Al2P3H3O9 (P63/m, 34 atoms per cell, 291 K, diffraction) by measurement -> unit-cell volume 382.7 Å³
BaH2 (orthorhombic cotunnite-type, Pnma, 12 atoms per cell, 298 K, Pnma setting, neutron powder diffraction) by measurement -> unit-cell volume 221.3 Å³